Simulation summary

## tetragonal Ti2VPtN [P4/mmm, #123]
r²SCAN results
net moment: 0.00 μB/atom

## CoO2 [Pbcn]
r2SCAN+U results
net moment: 0.33 μB/atom

## MnPd2Sn [Fm-3m]
r2SCAN+rVV10 results
net moment: 1.09 μB/atom
experiment: saturation moment per atom 1.058 μB (saturation magnetisation)

## trigonal Fe2Co [P-3m1, #164], -1.2% biaxial strain in the (0001) plane
WC results
net moment: 2.22 μB/atom

## triclinic Fe3GaO6 [P-1, #2]
r2SCAN+U results
net moment: 0.00 μB/atom

## monoclinic Cs16KCu15Se16 [C2/m, #12]
HSEsol results
net moment: 0.00 μB/atom

## tetragonal Sc5CoZn4 [P4/mmm, #123]
r²SCAN results
net moment: 0.05 μB/atom

## tetragonal CaNi2Sn2O7 [I4/mmm, #139]
GGA-PBEsol results
remark: not the ground state
net moment: 0.31 μB/atom

## tetragonal Sr2CuRuO6 [I4/m, #87]
r2SCAN+U results
net moment: 0.10 μB/atom

## orthorhombic ZrTiMn2Ge2 [Pmc2_1, #26]
r²SCAN results
net moment: 0.01 μB/atom

## monoclinic MnCo4Pd (110) surface [P2/m, #10], 4.4 Å film
HSE results
net moment: 2.04 μB/atom

## Sc3Cu4 [I4/mmm]
r²SCAN results
net moment: 0.00 μB/atom